{"compound": "Cs₂SrCd₂Te₄", "space_group": "C2/m", "system": "300 K", "method": "r2SCAN+rVV10", "lattice thermal conductivity [W/(m K)]": 0.85, "isotopically pure lattice thermal conductivity [W/(m K)]": 0.85, "lattice thermal conductivity in 100 nm grains [W/(m K)]": 0.67, "lattice thermal diffusivity [mm²/s]": 0.81, "isochoric heat capacity [MJ/(m³ K)]": 1.04, "heat capacity weighted anharmonic linewidth percent of frequency": 2.7}
{"compound": "NbS₂F₂", "space_group": "P-1", "system": "600 K", "method": "r2SCAN+rVV10", "lattice thermal conductivity [W/(m K)]": 6.1, "isotopically pure lattice thermal conductivity [W/(m K)]": 6.1, "lattice thermal conductivity in 100 nm grains [W/(m K)]": 4.3, "lattice thermal diffusivity [mm²/s]": 2.6, "isochoric heat capacity [MJ/(m³ K)]": 2.38, "heat capacity weighted anharmonic linewidth percent of frequency": 2.7}
{"compound": "SnGe₂O₄", "space_group": "P4₂/mbc", "system": "300 K", "method": "r2SCAN", "lattice thermal conductivity [W/(m K)]": 9.1, "isotopically pure lattice thermal conductivity [W/(m K)]": 9.3, "lattice thermal conductivity in 100 nm grains [W/(m K)]": 4.7, "lattice thermal diffusivity [mm²/s]": 4.1, "isochoric heat capacity [MJ/(m³ K)]": 2.21, "heat capacity weighted anharmonic linewidth percent of frequency": 2.1}
{"compound": "MnSi(BO₃)₂", "space_group": "R-3", "system": "300 K", "method": "r2SCAN+U", "lattice thermal conductivity (a) [W/(m K)]": 17, "lattice thermal conductivity (b) [W/(m K)]": 17, "lattice thermal conductivity (c) [W/(m K)]": 9.8}
{"compound": "CaSnSe₃", "space_group": "R-3", "system": "600 K", "method": "r2SCAN+rVV10", "lattice thermal conductivity [W/(m K)]": 1.3, "isotopically pure lattice thermal conductivity [W/(m K)]": 1.3, "lattice thermal conductivity in 100 nm grains [W/(m K)]": 1.0, "lattice thermal diffusivity [mm²/s]": 0.84, "isochoric heat capacity [MJ/(m³ K)]": 1.50, "heat capacity weighted anharmonic linewidth percent of frequency": 5.3}
{"compound": "La₂ZnTi₂O₈", "space_group": "P-4m2", "system": "600 K", "method": "r2SCAN", "lattice thermal conductivity (a) [W/(m K)]": 4.2, "lattice thermal conductivity (b) [W/(m K)]": 4.2, "lattice thermal conductivity (c) [W/(m K)]": 2.2}
{"compound": "LaHf₂F₁₁", "space_group": "Ibam", "system": "300 K", "method": "r2SCAN", "lattice thermal conductivity (a) [W/(m K)]": 1.3, "lattice thermal conductivity (b) [W/(m K)]": 1.2, "lattice thermal conductivity (c) [W/(m K)]": 0.76}
{"compound": "wurtzite GaN", "system": "300 K", "method": "r2SCAN", "lattice thermal conductivity (a) [W/(m K)]": 230, "lattice thermal conductivity (b) [W/(m K)]": 230, "lattice thermal conductivity (c) [W/(m K)]": 230, "experiment": "thermal conductivity 2 W/(cm K) (single crystal, 1e+18 carriers per cm³, in the basal plane, 298 K, n-type, laser flash), thermal conductivity 2 W/(cm K) (single crystal, 1e+18 carriers per cm³, along c, 298 K, n-type, laser flash)"}
{"compound": "Sr₂Zr₃O₈", "space_group": "C2/m", "system": "300 K", "method": "r2SCAN", "lattice thermal conductivity (a) [W/(m K)]": 5.3, "lattice thermal conductivity (b) [W/(m K)]": 6.6, "lattice thermal conductivity (c) [W/(m K)]": 7.7}
{"compound": "Sr₅CaTe₆", "space_group": "C2/m", "system": "300 K", "method": "r2SCAN+rVV10", "lattice thermal conductivity (a) [W/(m K)]": 7.0, "lattice thermal conductivity (b) [W/(m K)]": 6.3, "lattice thermal conductivity (c) [W/(m K)]": 7.1}
{"compound": "HgAu₂F₈", "space_group": "P4/mcc", "system": "300 K", "method": "r2SCAN", "lattice thermal conductivity [W/(m K)]": 1.0, "isotopically pure lattice thermal conductivity [W/(m K)]": 1.0, "lattice thermal conductivity in 100 nm grains [W/(m K)]": 0.91, "lattice thermal diffusivity [mm²/s]": 0.47, "isochoric heat capacity [MJ/(m³ K)]": 2.21, "heat capacity weighted anharmonic linewidth percent of frequency": 6.4}
{"compound": "MgGa₂Te₄", "space_group": "I-42m", "system": "300 K", "method": "r2SCAN+rVV10", "lattice thermal conductivity (a) [W/(m K)]": 8.2, "lattice thermal conductivity (b) [W/(m K)]": 8.2, "lattice thermal conductivity (c) [W/(m K)]": 3.3}
{"compound": "hexagonal perovskite Ba₃MgSb₂O₉", "system": "600 K", "method": "r2SCAN", "lattice thermal conductivity [W/(m K)]": 1.7, "isotopically pure lattice thermal conductivity [W/(m K)]": 1.8, "lattice thermal conductivity in 100 nm grains [W/(m K)]": 1.6, "lattice thermal diffusivity [mm²/s]": 0.64, "isochoric heat capacity [MJ/(m³ K)]": 2.71, "heat capacity weighted anharmonic linewidth percent of frequency": 5.3}
{"compound": "Sr₃UZr₂N₆", "space_group": "C2/m", "system": "600 K", "method": "r2SCAN", "remark": "metallic, and in good metals electrons carry most of the heat; the lattice part leaves out scattering by electrons, so may be too high", "lattice thermal conductivity [W/(m K)]": 3.5, "isotopically pure lattice thermal conductivity [W/(m K)]": 3.5, "lattice thermal conductivity in 100 nm grains [W/(m K)]": 2.8, "lattice thermal diffusivity [mm²/s]": 1.3, "isochoric heat capacity [MJ/(m³ K)]": 2.63, "heat capacity weighted anharmonic linewidth percent of frequency": 5.1}
{"compound": "hexagonal TlNiF₃", "system": "300 K", "method": "r2SCAN+U", "lattice thermal conductivity [W/(m K)]": 1.6, "isotopically pure lattice thermal conductivity [W/(m K)]": 1.6, "lattice thermal conductivity in 100 nm grains [W/(m K)]": 1.3, "lattice thermal diffusivity [mm²/s]": 0.60, "isochoric heat capacity [MJ/(m³ K)]": 2.63, "heat capacity weighted anharmonic linewidth percent of frequency": 4.1}
{"compound": "Ho₃GaO₆", "space_group": "Cmc2₁", "system": "600 K", "method": "r2SCAN", "lattice thermal conductivity (a) [W/(m K)]": 2.9, "lattice thermal conductivity (b) [W/(m K)]": 2.5, "lattice thermal conductivity (c) [W/(m K)]": 3.7}
{"compound": "Ca3GeO", "space_group": "Pnma", "system": "at 600 K", "method": "r2SCAN", "lattice thermal conductivity (a) [W/(m K)]": 1.6, "lattice thermal conductivity (b) [W/(m K)]": 1.5, "lattice thermal conductivity (c) [W/(m K)]": 1.6}
{"compound": "HgMoO4", "space_group": "C2/c", "system": "at 300 K", "method": "r2SCAN", "lattice thermal conductivity (a) [W/(m K)]": 4.5, "lattice thermal conductivity (b) [W/(m K)]": 1.6, "lattice thermal conductivity (c) [W/(m K)]": 3.6}
{"compound": "fibrous red P", "system": "300 K", "method": "r2SCAN+rVV10", "lattice thermal conductivity (a) [W/(m K)]": 4.2, "lattice thermal conductivity (b) [W/(m K)]": 12, "lattice thermal conductivity (c) [W/(m K)]": 3.6, "experiment": "P (Cmce): thermal conductivity 34 W/(m K) (along c, 295 K, time-domain thermoreflectance); P (P4): thermal conductivity 0.235 W/(m K) (300 K)"}